r2SCAN+U gives V10Mg9O24 (P-1) a volume of 10.6 Å³/atom.
DFT (r2SCAN) gives Zn2Co2Cr (I4/mmm) a volume of 12.0 Å³/atom.
DFT (LDA) predicts that ordered Cs0.5K0.5SbS0.5Se1.5 (P1) has a volume of 33.3 Å³/atom.
Experimentally, La2MgTiO6 (P21/c) has a volume of 12.10 Å³/atom (diffraction). DFT (r2SCAN) gives double perovskite lanthanum magnesium titanate a volume of 12.3 Å³/atom.
DFT (LDA) gives RuAl2 (Fddd) (-0.5% biaxial strain in the (100) plane) a volume of 13.3 Å³/atom.
DFT (LDA) gives Ge2SSe (Pmn21) (+0.8% biaxial strain in the (010) plane) (remark: doubtful: it relaxed to a cell whose proportions differ from the given one's by over 8%) a volume of 20.3 Å³/atom.
DFT (r2SCAN) gives MgCd2O3 (Cmc21) a volume of 14.6 Å³/atom.
DFT-PBEsol predicts that ordered K2PtTe1.5Se0.5 (Cm) (under biaxial strain of +1.6% in the (100) plane) has a volume of 31.1 Å³/atom.
r2SCAN+rVV10 predicts that Al2CaCl8 (I4_1/acd) has a volume of 28.1 Å³/atom.
DFT (r2SCAN) predicts that SrNi3P3 (Pm-3n) has a volume of 16.8 Å³/atom.
DFT (r2SCAN) gives Sr2ZnSbS5 (Cmc21) a volume of 23.6 Å³/atom.
DFT-PBEsol gives SnV2Sb (Pmmm) (superlattice with 1/1 periodicity) a volume of 19.0 Å³/atom.
hybrid DFT (HSE06) predicts that AlHg2NaS4 (I-42m) has a volume of 24.3 Å³/atom.
Experiment gives RbGeCl3 (P21/m) a volume of 30.86 Å³/atom (diffraction). PET-MAD-S 1.6 (machine-learned potential) predicts that rubidium germanium chloride (Pmn2_1) has a volume of 29.8 Å³/atom.
DFT-PBEsol predicts that MgCdZnSe3 (P63mc) (at 1.5 GPa) has a volume of 24.8 Å³/atom.
r2SCAN+U gives PuTl2F6 (Immm) a volume of 18.6 Å³/atom.
DFT (r2SCAN) gives Zr3Lu2O9 (P-1) a volume of 12.3 Å³/atom.
r2SCAN+U predicts that double perovskite FeCa2SbO6 has a volume of 11.7 Å³/atom.
PET-OMat-S (machine-learned potential) predicts that ordered Cs0.5K0.5GeAs (P3m1) has a volume of 30.3 Å³/atom.
r2SCAN+rVV10 predicts that a configurationally random alloy of (Bi0.75Au0.25)2Se3 (R-3m) has a volume of 28.1 Å³/atom.
MACE-MPA-0+D3(BJ) (machine-learned potential) gives BiAgBaSeS2 (Pm) a volume of 26.8 Å³/atom.
PET-OMat-S (machine-learned potential) gives AgAu (I4_1/amd) (input cell in Fddd, No. 70) a volume of 17.8 Å³/atom.
DFT-PBEsol predicts that NbTaAsO7F (Amm2) has a volume of 11.2 Å³/atom.
PET-MAD-S 1.6 (machine-learned potential) predicts that HgPbSe2 (I-42d) has a volume of 34.5 Å³/atom.
DFT (r2SCAN) predicts that RhNbTa2 (P4_2/mmc) has a volume of 17.0 Å³/atom.
DFT-PBEsol gives AgCuCo6 (Pmm2) (at 7.5 GPa) a volume of 11.0 Å³/atom.
SevenNet-l3i5 (machine-learned potential) gives HfZr3N4 (C2/m) (+0.75% uniaxial strain along [100]) a volume of 12.2 Å³/atom.
DFT (r2SCAN) gives Ir4Pd2In5Ga (I4/mmm) a volume of 16.5 Å³/atom.
DFT-PBEsol predicts that ordered Mg0.2Cd0.8S0.4Se0.6 (Imm2) (under biaxial strain of -3% in the (001) plane) has a volume of 25.8 Å³/atom.
When Sb (R-3m) is measured, the volume is 30.20 Å³/atom (diffraction). MACE-MPA-0 (machine-learned potential) gives rhombohedral Sb (R-3m) a volume of 32.4 Å³/atom.
Measurements on unstrained Sc2Si2O7 (C2/m) find a volume of 11.47 Å³/atom (diffraction). DFT-PBEsol predicts that thortveitite (Sc2Si2O7) (C2/m) (+1.5% biaxial strain in the (100) plane) has a volume of 11.6 Å³/atom.
optB88-vdW predicts that ScLuS2Cl2 (Pmm2) has a volume of 24.0 Å³/atom.